Within hybrid DFT (HSE06), Ag₂F₆Zr (P3̄1m, #162) (remark: doubtful: the cell is unstable against strain in DFT) is found to have an elastic constant C44 of 11.99 GPa, a Poisson's ratio (Hill average) of 0.422, a longitudinal speed of sound in a polycrystal of 3.544 km/s, a transverse speed of sound in a polycrystal of 1.301 km/s and an elastic Debye temperature of 173.1 K.

Sc2NbB6 (P6/mmm) was studied in PET-OMAD-S (machine-learned potential), where its elastic constant C44 equals 208.2 GPa, its Poisson's ratio (Hill average) equals 0.124, its longitudinal speed of sound in a polycrystal equals 9.864 km/s, its transverse speed of sound in a polycrystal equals 6.463 km/s and its elastic Debye temperature equals 997.8 K.

Within hybrid DFT (HSE06), AgCdHfPd (F4̄3m, #216) is found to have an elastic constant C44 of 64.31 GPa and a Poisson's ratio (Hill average) of 0.373.

Within PET-OMat-S (machine-learned potential), O₆PdTa₂ (P4₂/mnm, #136) is found to have an elastic constant C44 of 53.50 GPa, a Poisson's ratio (Hill average) of 0.334, a longitudinal speed of sound in a polycrystal of 5.800 km/s, a transverse speed of sound in a polycrystal of 2.896 km/s and an elastic Debye temperature of 417.8 K.

Within PET-OMAD-S+D3(BJ) (machine-learned potential), Ba3As2Bi (P-62m) is found to have an elastic constant C44 of 19.63 GPa, a Poisson's ratio (Hill average) of 0.315, a longitudinal speed of sound in a polycrystal of 3.033 km/s, a transverse speed of sound in a polycrystal of 1.577 km/s and an elastic Debye temperature of 159.0 K.

Within PET-OMAD-S (machine-learned potential), BaSrNBr (R3m) is found to have an elastic constant C44 of 22.04 GPa, a Poisson's ratio (Hill average) of 0.268, a longitudinal speed of sound in a polycrystal of 3.759 km/s, a transverse speed of sound in a polycrystal of 2.118 km/s and an elastic Debye temperature of 237.6 K.

Within WC, IrLiNbTl (F4̄3m, #216) is found to have an elastic constant C44 of 79.26 GPa, a Poisson's ratio (Hill average) of 0.345, a longitudinal speed of sound in a polycrystal of 4.319 km/s, a transverse speed of sound in a polycrystal of 2.102 km/s and an elastic Debye temperature of 278.4 K.

When BaMoO4 (I41/a) is measured, the Debye temperature is 295 K (calorimetric, relaxation calorimetry at very low temperatures). scheelite-type BaMoO₄ was studied in PET-OMAD-S (machine-learned potential), where its elastic constant C44 equals 26.56 GPa, its Poisson's ratio (Hill average) equals 0.322, its longitudinal speed of sound in a polycrystal equals 4.290 km/s, its transverse speed of sound in a polycrystal equals 2.196 km/s and its elastic Debye temperature equals 288.0 K.

Within PET-OMat-S (machine-learned potential), Ir2In3 (P-3m1) is found to have an elastic constant C44 of 43.46 GPa, a Poisson's ratio (Hill average) of 0.327, a longitudinal speed of sound in a polycrystal of 3.918 km/s, a transverse speed of sound in a polycrystal of 1.987 km/s and an elastic Debye temperature of 244.6 K.

When YZn (Pm-3m) is measured, the C44 is 47.3 GPa (single crystal, single-crystal measurement) and the Debye temperature is 307 K (from the elastic constants, on a single crystal). Within DFT (PBEsol), B2 YZn (Pm3̄m, #221) is found to have an elastic constant C44 of 46.75 GPa, a Poisson's ratio (Hill average) of 0.277, a longitudinal speed of sound in a polycrystal of 4.360 km/s, a transverse speed of sound in a polycrystal of 2.420 km/s and an elastic Debye temperature of 287.3 K.

Within PET-MAD-S 1.6 (machine-learned potential), Y3Sc2Al2N7 (R-3m) is found to have an elastic constant C44 of 125.8 GPa, a Poisson's ratio (Hill average) of 0.240, a longitudinal speed of sound in a polycrystal of 8.036 km/s, a transverse speed of sound in a polycrystal of 4.702 km/s and an elastic Debye temperature of 681.1 K.

Co₃Fe (I4/mmm, #139) was studied in MEAM (force field), where its elastic constant C44 equals 120.1 GPa, its Poisson's ratio (Hill average) equals 0.331, its longitudinal speed of sound in a polycrystal equals 6.127 km/s, its transverse speed of sound in a polycrystal equals 3.081 km/s and its elastic Debye temperature equals 458.0 K.